formula; symmetry; case; functional; result; experiment
triclinic CdSnGeAsP; P1; element: Cd; r²SCAN, harmonic; "r²SCAN-calculated S_vib at 298 K 186.0 J/(mol K); cadmium phonon band centre ωav (r2SCAN) 85 cm⁻¹; r²SCAN average force constant of cadmium 67 N/m"; -
monoclinic Ti3Cr2N4; C2/m; at 4 GPa; PBEsol+DMFT; Sommerfeld coefficient γ 13.950 mJ/(mol K²); -
YSi3; Cmcm; -; r2SCAN; "ΔE_hull 142 meV atom⁻¹; atomization energy per atom 4.87 eV atom⁻¹; N(EF) 0.30 per eV per atom; band-structure Sommerfeld coefficient γ_band 2.88 mJ/(mol K²); ρ_calc 3.78 g/cm^3"; -
hexagonal MgNi3; P6_3/mmc; (0001) facet, 8.2 Å film; PBEsol+DMFT; Sommerfeld coefficient γ 56.36 mJ/(mol K²); -
tetragonal Zn2InBi2; I4/mmm; -; r²SCAN+rVV10; "ΔE_hull 117 meV atom⁻¹; atomization energy per atom 2.12 eV atom⁻¹; N(EF) 0.34 per eV per atom; band-structure Sommerfeld coefficient γ_band 3.95 mJ/(mol K²); ρ_calc 8.53 g/cm^3; formation energy with SOC 0.106 eV atom⁻¹"; -
CoNi12Sb3; P4/mmm; -; r2SCAN; "ΔE_hull 48 meV atom⁻¹; atomization energy per atom 4.31 eV atom⁻¹; N(EF) 0.85 per eV per atom; band-structure Sommerfeld coefficient γ_band 32.0 mJ/(mol K²); ρ_calc 9.68 g/cm^3; formation energy with SOC -0.049 eV atom⁻¹"; -
monoclinic CuAuF6; P2_1/c; -; r2SCAN; "S_vib(50 K) 17.6 J/(mol K); S_vib(100 K) 58.4 J/(mol K); S_vib(200 K) 140.8 J/(mol K); S_vib(298 K) 205.6 J/(mol K); S_vib(600 K) 333.6 J/(mol K); S_vib(1000 K) 432.8 J/(mol K)"; -
orthorhombic Al4SnO7; Pmn2_1; -; r2SCAN; "S_vib(50 K) 13 J/(mol K); S_vib(100 K) 49 J/(mol K); S_vib(200 K) 126 J/(mol K); S_vib(298 K) 197 J/(mol K); S_vib(600 K) 362 J/(mol K); S_vib(1000 K) 504 J/(mol K)"; -
Cr2B; Fddd; -; PBEsol+DMFT; Sommerfeld coefficient γ 8.427 mJ/(mol K²); Sommerfeld coefficient 11.1 mJ/(mol K²) (from 2 to 10 K, from the heat capacity, on a polycrystal)
Si2C5; Pna21; -; r²SCAN, quasi-harmonic to first order, at constant pressure, with the electrons' part, if any; Cp(300 K) from r2SCAN 109.9 J/(mol K); -
orthorhombic Fe3Al2B2; Cmmm; -; PBEsol+DMFT; Sommerfeld coefficient γ 32.844 mJ/(mol K²); -
monoclinic Ba2ZnPN; P2_1/m; -; r²SCAN+rVV10; "heat capacity at constant volume (50 K) 43.0 J/(mol K); heat capacity at constant volume (100 K) 79.0 J/(mol K); heat capacity at constant volume (200 K) 106.0 J/(mol K); heat capacity at constant volume (298 K) 115.0 J/(mol K); heat capacity at constant volume (600 K) 122.0 J/(mol K); heat capacity at constant volume (1000 K) 123.5 J/(mol K)"; -
LiCuGa2Te4; I-4; -; r²SCAN+rVV10, harmonic, at constant volume; harmonic heat capacity CV at 298 K (r2SCAN) 188.0 J/(mol K); -
Ta2Fe3Co; -; film with its surfaces parallel to the (10-10) planes, about 12 Å thick (on the ordered crystal's own axes); PBEsol+DMFT; Sommerfeld coefficient γ 46.650 mJ/(mol K²); -
tetragonal La5Pt2In; I4/mcm; -; r2SCAN; "ΔE_hull 13 meV atom⁻¹; atomization energy per atom 5.03 eV atom⁻¹; N(EF) 0.88 per eV per atom; band-structure Sommerfeld coefficient γ_band 16.48 mJ/(mol K²); ρ_calc 8.28 g/cm^3; formation energy with SOC -0.846 eV atom⁻¹"; -
tetragonal Sr2Au3In4Ga; P-4m2; -; r2SCAN; "ΔE_hull 29 meV atom⁻¹; atomization energy per atom 3.21 eV atom⁻¹; N(EF) 0.42 per eV per atom; band-structure Sommerfeld coefficient γ_band 9.8 mJ/(mol K²); ρ_calc 8.64 g/cm^3; formation energy with SOC -0.590 eV atom⁻¹"; -
Nd2MoO4(SeO3)2; P-1; -; r2SCAN; "S_vib(50 K) 27 J/(mol K); S_vib(100 K) 94 J/(mol K); S_vib(200 K) 225 J/(mol K); S_vib(298 K) 328 J/(mol K); S_vib(600 K) 552 J/(mol K); S_vib(1000 K) 734 J/(mol K)"; -
hexagonal Na2LiAu3; P6_3/mmc; -; r2SCAN; "ΔE_hull 0.0 meV atom⁻¹; atomization energy per atom 2.78 eV atom⁻¹; N(EF) 0.25 per eV per atom; band-structure Sommerfeld coefficient γ_band 3.54 mJ/(mol K²); ρ_calc 9.28 g/cm^3; formation energy with SOC -0.449 eV atom⁻¹"; -
cubic K8TiAs4; Fd-3m; -; r²SCAN+rVV10; "S_vib(50 K) 77 J/(mol K); S_vib(100 K) 217 J/(mol K); S_vib(200 K) 412 J/(mol K); S_vib(298 K) 536 J/(mol K); S_vib(600 K) 759 J/(mol K); S_vib(1000 K) 923 J/(mol K)"; -
LaSI; Pbca; -; r²SCAN+rVV10, harmonic, at constant volume; harmonic heat capacity CV at 298 K (r2SCAN) 71.4 J/(mol K); -
PrCuAl; P-62m; -; r2SCAN; "ΔE_hull 0.0 meV atom⁻¹; N(EF) 0.63 per eV per atom; band-structure Sommerfeld coefficient γ_band 4.44 mJ/(mol K²); ρ_calc 6.14 g/cm^3"; -
orthorhombic Cr2ZrO7; Pnnm; -; r²SCAN+U; "ΔE_hull 119 meV atom⁻¹; N(EF) 0.11 per eV per atom; band-structure Sommerfeld coefficient γ_band 2.6 mJ/(mol K²); ρ_calc 2.79 g/cm^3"; -
rhombohedral Ca2LaAg2Sn2; R-3m; -; r2SCAN; "ΔE_hull 82 meV atom⁻¹; atomization energy per atom 3.48 eV atom⁻¹; N(EF) 0.37 per eV per atom; band-structure Sommerfeld coefficient γ_band 6.09 mJ/(mol K²); ρ_calc 5.81 g/cm^3; formation energy with SOC -0.570 eV atom⁻¹"; -
hexagonal Y6AlTe2; P-62m; -; r²SCAN+rVV10; "ΔE_hull 37 meV atom⁻¹; atomization energy per atom 4.68 eV atom⁻¹; N(EF) 0.73 per eV per atom; band-structure Sommerfeld coefficient γ_band 15.48 mJ/(mol K²); ρ_calc 5.42 g/cm^3; formation energy with SOC -0.804 eV atom⁻¹"; -
monoclinic CdBiSb; C2; -; r²SCAN+rVV10; "ΔE_hull 103 meV atom⁻¹; atomization energy per atom 2.18 eV atom⁻¹; N(EF) 0.10 per eV per atom; band-structure Sommerfeld coefficient γ_band 0.72 mJ/(mol K²); ρ_calc 7.98 g/cm^3; formation energy with SOC 0.057 eV atom⁻¹"; -
Y4FeRuNi2; I4/mmm; -; PBEsol+DMFT; Sommerfeld coefficient γ 14.152 mJ/(mol K²); -
KGdP4O12; C2/c; -; r2SCAN; "S_vib(50 K) 31 J/(mol K); S_vib(100 K) 92 J/(mol K); S_vib(200 K) 214 J/(mol K); S_vib(298 K) 319 J/(mol K); S_vib(600 K) 554 J/(mol K); S_vib(1000 K) 761 J/(mol K)"; -
monoclinic Tm2OS2; P2_1/c; -; r2SCAN; "S_vib(50 K) 14.0 J/(mol K); S_vib(100 K) 44.5 J/(mol K); S_vib(200 K) 100.0 J/(mol K); S_vib(298 K) 141.5 J/(mol K); S_vib(600 K) 223.0 J/(mol K); S_vib(1000 K) 285.0 J/(mol K)"; -
tetragonal CaAg8Zn4; I4/mmm; -; r2SCAN; "ΔE_hull 0.0 meV atom⁻¹; atomization energy per atom 2.52 eV atom⁻¹; N(EF) 0.33 per eV per atom; band-structure Sommerfeld coefficient γ_band 10.1 mJ/(mol K²); ρ_calc 8.55 g/cm^3"; -
monoclinic SiO2; Cc; -; r2SCAN; "heat capacity at constant volume (50 K) 6.6 J/(mol K); heat capacity at constant volume (100 K) 16.2 J/(mol K); heat capacity at constant volume (200 K) 33.0 J/(mol K); heat capacity at constant volume (298 K) 44.1 J/(mol K); heat capacity at constant volume (600 K) 62.1 J/(mol K); heat capacity at constant volume (1000 K) 69.6 J/(mol K)"; heat capacity 44.43 J/(mol K) (powder, 294.9 K, low-temperature calorimetry)
ZrRhGe; Pnma; -; r2SCAN; "ΔE_hull 0.0 meV atom⁻¹; atomization energy per atom 6.01 eV atom⁻¹; N(EF) 0.62 per eV per atom; band-structure Sommerfeld coefficient γ_band 4.35 mJ/(mol K²); ρ_calc 8.84 g/cm^3"; -
orthorhombic KCaReH9; Pnma; -; r2SCAN; "ΔE_hull 52 meV atom⁻¹; atomization energy per atom 2.93 eV atom⁻¹; N(EF) 0.12 per eV per atom; band-structure Sommerfeld coefficient γ_band 3.5 mJ/(mol K²); ρ_calc 3.86 g/cm^3; formation energy with SOC -0.301 eV atom⁻¹"; -